Simulation summary

rhombohedral Al₂MgO₄ [R3̄m, no. 166] by r2SCAN => cell volume per atom 10 Å³ per atom; vs experiment: Al2MgO4 (Fd-3m): volume 9.87 Å³/atom (diffraction)
BaPd2Sb2 [P4/nmm] by r2SCAN => cell volume per atom 25 Å³ per atom